Calculated properties

PET-MAD, harmonic (on a structure that the potential relaxed and DFT didn't) predicts that NiAs-type TiAs (P63/mmc) has an upper-to-lower edge frequency ratio of the lowest phonon band gap (machine-learning potential, 1 if no gap) of 1, a vibrational zero-point energy calculated with a machine learning force field of 35.5 meV/atom, a S_vib (298 K, MLIP) of 58.4 J/(mol K) and a MLIP harmonic CV(298 K) of 46.2 J/(mol K).
When ZnCO3 (calcite type, R-3c) at ambient pressure is measured, the linear thermal expansion coefficient is 9.07 10⁻⁶/K (in the basal plane, 298 K). When ZnCO3 (smithsonite, R-3c) at ambient pressure is measured, the heat capacity is 79.71 J/(mol K) (298 K) and the standard entropy is 82.4 J/(mol K) (298 K). PBEsol predicts that calcite-type ZnCO3 (at 2.5 GPa) has a lowest optical phonon frequency at Γ (imaginary shown as negative) of 146.6 cm-1, an average linear CTE at room temperature of 9.646 ×10⁻⁶ K⁻¹, a Grüneisen γ(300 K) of 1.394, a constant-pressure heat capacity (Cp) at room temperature of 79.10 J/(mol K) and an absolute entropy at 298.15 K of 78.90 J/(mol K).
r²SCAN, harmonic, at constant volume gives KCuSe (P63/mmc) (element: Cu) a r²SCAN-calculated harmonic lattice heat capacity Cv at 298 K of 72.3 J/(mol K).
a learned potential, harmonic, on a structure that the potential relaxed and DFT didn't gives Te2Cl (C2/m) an upper-to-lower edge frequency ratio of the lowest phonon band gap (machine-learning potential, 1 if no gap) of 1, a vibrational zero-point energy calculated with a machine learning force field of 19.8 meV/atom and a S_vib (298 K, MLIP) of 136.5 J/(mol K).
r²SCAN, quasi-harmonic to first order, at constant pressure, with the electrons' part, if any predicts that Ca4TiGe3N8 (P-4) has a heat capacity at constant pressure at room temperature (r2SCAN) of 301 J/(mol K).
PBEsol gives InBNP (P3m1) a lowest optical phonon frequency at Γ (imaginary shown as negative) of 128.0 cm-1, an average linear CTE at room temperature of 4.355 ×10⁻⁶ K⁻¹, a CTE perpendicular to c at room temperature of 5.157 ×10⁻⁶ K⁻¹, a c-axis coefficient of thermal expansion (CTE) at room temperature of 2.752 ×10⁻⁶ K⁻¹, a Grüneisen γ(300 K) of 0.822 and a constant-pressure heat capacity (Cp) at room temperature of 70.84 J/(mol K).
PBEsol, harmonic, at constant volume gives LiSi4C2N3 (Cmc21) a constant-volume heat capacity at 298 K (PBEsol, harmonic approximation) of 141 J/(mol K).
PBEsol predicts that A15 V3Au (Pm-3n) has a lowest optical phonon frequency at Γ (imaginary shown as negative) of 85.96 cm-1, an average linear CTE at room temperature of 7.837 ×10⁻⁶ K⁻¹, a Grüneisen γ(300 K) of 1.714, a constant-pressure heat capacity (Cp) at room temperature of 98.48 J/(mol K) and an absolute entropy at 298.15 K of 125.56 J/(mol K).
PBEsol gives LaGa2 (P6/mmm) an absolute entropy at 298.15 K of 122.07 J/(mol K).
r²SCAN, harmonic, at constant volume predicts that LaIr2Ge2 (P4/nmm) (element: Ge) has a r²SCAN-calculated harmonic lattice heat capacity Cv at 298 K of 119.0 J/(mol K).
As measured, NaBr (B1, Fm-3m) at ambient pressure has a heat capacity of 52.3 J/(mol K) (298 K) and a standard entropy of 83.7 J/(mol K) (298 K). As measured, NaBr (Fm-3m) at ambient pressure has a linear thermal expansion coefficient of 41.9 10⁻⁶/K (295 K, compiled room-temperature measurements) and a Grüneisen parameter of 1.56. PET-OMAD-S (machine-learned potential) predicts that rock-salt NaBr (Fm-3m) (at 6 GPa) has an average linear CTE at room temperature of 16.29 ×10⁻⁶ K⁻¹, a Grüneisen γ(300 K) of 1.346, a constant-pressure heat capacity (Cp) at room temperature of 48.40 J/(mol K) and an absolute entropy at 298.15 K of 73.30 J/(mol K).
a learned potential, harmonic, on a structure that the potential relaxed and DFT didn't predicts that LiPN2 (I-42d) has an upper-to-lower edge frequency ratio of the lowest phonon band gap (machine-learning potential, 1 if no gap) of 1.1, a vibrational zero-point energy calculated with a machine learning force field of 109.4 meV/atom and a S_vib (298 K, MLIP) of 38.4 J/(mol K).
Experimentally, KF (Fm-3m) has a linear thermal expansion coefficient of 31.4 10⁻⁶/K (300 K), a Grüneisen parameter of 1.45 (298 K, thermal expansion), a heat capacity of 48.8 J/(mol K) (295 K, experimental value quoted from Sirdeshmukh's Alkali Halides handbook) and a standard entropy of 66.6 J/(mol K) (298.15 K, evaluated compilation). PBE predicts that KF (Fm-3m) has an average linear CTE at room temperature of 36.80 ×10⁻⁶ K⁻¹, a Grüneisen γ(300 K) of 1.623, a constant-pressure heat capacity (Cp) at room temperature of 50.08 J/(mol K) and an absolute entropy at 298.15 K of 69.44 J/(mol K).
PET-OMAD-S (machine-learned potential) predicts that HfCo2Si2 (I4/mmm) has a lowest optical phonon frequency at Γ (imaginary shown as negative) of 138.2 cm-1, an average linear CTE at room temperature of 8.148 ×10⁻⁶ K⁻¹, a Grüneisen γ(300 K) of 1.699, a constant-pressure heat capacity (Cp) at room temperature of 107.45 J/(mol K) and an absolute entropy at 298.15 K of 121.90 J/(mol K).
PET-OMAD, quasi-harmonic to first order, at constant pressure (on a structure that the potential relaxed and DFT didn't) predicts that CaHgGe (P-62m) has a constant-pressure heat capacity at room temperature from a machine-learning potential of 75.0 J/(mol K).
PET-OMAD-S (machine-learned potential) predicts that Ti3Sb (Pm-3n) has a lowest optical phonon frequency at Γ (imaginary shown as negative) of 93.72 cm-1, an average linear CTE at room temperature of 11.58 ×10⁻⁶ K⁻¹, a Grüneisen γ(300 K) of 1.682, a constant-pressure heat capacity (Cp) at room temperature of 95.84 J/(mol K) and an absolute entropy at 298.15 K of 129.28 J/(mol K).
In the lab, RbCl (Fm-3m) shows an electronic permittivity of 2.2, a linear thermal expansion coefficient of 38.13 10⁻⁶/K (powder, 293 to 463 K, X-ray diffraction) and a heat capacity of 52.3 J/(mol K) (298.15 K). In the lab, RbCl (NaCl structure, Fm-3m) shows a Grüneisen parameter of 0 (thermodynamic, low temperature). In the lab, RbCl (cubic, Fm-3m) shows a standard entropy of 96 J/(mol K) (298 K) and a refractive index of 1.4936 (at 589 nm). PBEsol predicts that B2 RbCl has an average electronic part of the relative permittivity of 2.752, an average linear CTE at room temperature of 50.44 ×10⁻⁶ K⁻¹, a Grüneisen γ(300 K) of 2.224, a constant-pressure heat capacity (Cp) at room temperature of 53.94 J/(mol K), an absolute entropy at 298.15 K of 94.66 J/(mol K) and a direction-averaged n(0) of 1.659.
In experiments on PbS (Fm-3m), the linear thermal expansion coefficient is 20.3 10⁻⁶/K (300 K), the Grüneisen parameter is 1.94 (298 K, from measured expansion, compressibility, heat capacity), the heat capacity is 11.83 cal/(mol K) (298 K) and the standard entropy is 91.3 J/(mol K) (cubic, 298 K). PBEsol predicts that B1 PbS has an average linear CTE at room temperature of 20.59 ×10⁻⁶ K⁻¹, a Grüneisen γ(300 K) of 2.349, a constant-pressure heat capacity (Cp) at room temperature of 50.46 J/(mol K) and an absolute entropy at 298.15 K of 89.92 J/(mol K).
PET-OMAD-S (machine-learned potential) predicts that SrCd2As2 (P-3m1) has an absolute entropy at 298.15 K of 209.95 J/(mol K).
When Ta (Im-3m) is measured, the linear thermal expansion coefficient is 6.5 10⁻⁶/K (at STP), the Grüneisen parameter is 1.75 (from cV/beta extrapolated to 0 K), the heat capacity is 25.3 J/(mol K) (bcc, 298 K) and the standard entropy is 9.9 cal/(mol K) (bcc). PET-OMAD-S (machine-learned potential) predicts that bcc Ta has an average linear CTE at room temperature of 7.744 ×10⁻⁶ K⁻¹, a Grüneisen γ(300 K) of 1.801, a constant-pressure heat capacity (Cp) at room temperature of 24.64 J/(mol K) and an absolute entropy at 298.15 K of 43.13 J/(mol K).
In experiments on CuAl2 (I4/mcm), the linear thermal expansion coefficient is 16.1 10⁻⁶/K and the heat capacity is 73.56 J/(mol K) (290 to 373 K, mean over 17-100 C). PBE gives fluorite-type CuAl2 a lowest optical phonon frequency at Γ (imaginary shown as negative) of 254.6 cm-1, an average linear CTE at room temperature of 12.81 ×10⁻⁶ K⁻¹, a Grüneisen γ(300 K) of 1.581, a constant-pressure heat capacity (Cp) at room temperature of 69.69 J/(mol K) and an absolute entropy at 298.15 K of 79.41 J/(mol K).
PBEsol gives BaZn (Pm-3m) a Grüneisen γ(300 K) of 1.105, a constant-pressure heat capacity (Cp) at room temperature of 51.40 J/(mol K) and an absolute entropy at 298.15 K of 106.34 J/(mol K).
PET-OMAD-S (machine-learned potential) gives B2 ScCu an average linear CTE at room temperature of 13.61 ×10⁻⁶ K⁻¹, a Grüneisen γ(300 K) of 1.541, a constant-pressure heat capacity (Cp) at room temperature of 48.54 J/(mol K) and an absolute entropy at 298.15 K of 74.28 J/(mol K).
PBEsol gives NaYS2 (R-3m) a lowest optical phonon frequency at Γ (imaginary shown as negative) of 127.7 cm-1, an average linear CTE at room temperature of 17.05 ×10⁻⁶ K⁻¹, a CTE perpendicular to c at room temperature of 12.45 ×10⁻⁶ K⁻¹, a c-axis coefficient of thermal expansion (CTE) at room temperature of 26.26 ×10⁻⁶ K⁻¹, a Grüneisen γ(300 K) of 1.388 and a constant-pressure heat capacity (Cp) at room temperature of 94.76 J/(mol K).
PET-OMAD-S (machine-learned potential) predicts that rock salt ScSb (Fm-3m) (at 3 GPa) has an average linear CTE at room temperature of 8.272 ×10⁻⁶ K⁻¹, a Grüneisen γ(300 K) of 1.237, a constant-pressure heat capacity (Cp) at room temperature of 47.56 J/(mol K) and an absolute entropy at 298.15 K of 68.72 J/(mol K).
a learned potential, quasi-harmonic to first order, at constant pressure, on a structure that the potential relaxed and DFT didn't gives LiMoF4 (Cmmm) a constant-pressure heat capacity at room temperature from a machine-learning potential of 126.0 J/(mol K).
a learned potential, harmonic, at constant volume, on a structure that the potential relaxed and DFT didn't predicts that LiAlS2 (Pna21) has a MLIP harmonic CV(298 K) of 82.4 J/(mol K).
PET-OMAD-S (machine-learned potential) predicts that luzonite-type In0.25Ga0.75P (P-43m) has an average linear CTE at room temperature of 4.911 ×10⁻⁶ K⁻¹, a Grüneisen γ(300 K) of 0.640, a constant-pressure heat capacity (Cp) at room temperature of 44.48 J/(mol K) and an absolute entropy at 298.15 K of 57.46 J/(mol K).
PBE predicts that IrRhAl2 (P4/mmm) has an average linear CTE at room temperature of 8.939 ×10⁻⁶ K⁻¹, a Grüneisen γ(300 K) of 2.073, a constant-pressure heat capacity (Cp) at room temperature of 92.00 J/(mol K) and an absolute entropy at 298.15 K of 108.24 J/(mol K).
In experiments on W (Im-3m), the linear thermal expansion coefficient is 4.5 10⁻⁶/K (bcc, wire), the Grüneisen parameter is 1.62 (bcc), the heat capacity is 24.3 J/(mol K) (bcc, 298.15 K) and the standard entropy is 32.64 J/(mol K) (bcc, 298.15 K). PBEsol predicts that W has an average linear CTE at room temperature of 4.407 ×10⁻⁶ K⁻¹, a Grüneisen γ(300 K) of 1.700, a constant-pressure heat capacity (Cp) at room temperature of 24.19 J/(mol K) and an absolute entropy at 298.15 K of 33.01 J/(mol K).
In experiments on LaTe (Fm-3m), the linear thermal expansion coefficient is 18 10⁻⁶/K (293 to 573 K, X-ray). PET-OMAD-S (machine-learned potential) predicts that B1 LaTe has an average linear CTE at room temperature of 6.979 ×10⁻⁶ K⁻¹, a Grüneisen γ(300 K) of 1.315, a constant-pressure heat capacity (Cp) at room temperature of 49.36 J/(mol K) and an absolute entropy at 298.15 K of 97.24 J/(mol K).
PET-OMAD-S (machine-learned potential) predicts that Y4PS3 (Pm-3m) has an average linear CTE at room temperature of 11.64 ×10⁻⁶ K⁻¹, a Grüneisen γ(300 K) of 1.744, a constant-pressure heat capacity (Cp) at room temperature of 185.76 J/(mol K) and an absolute entropy at 298.15 K of 230.24 J/(mol K).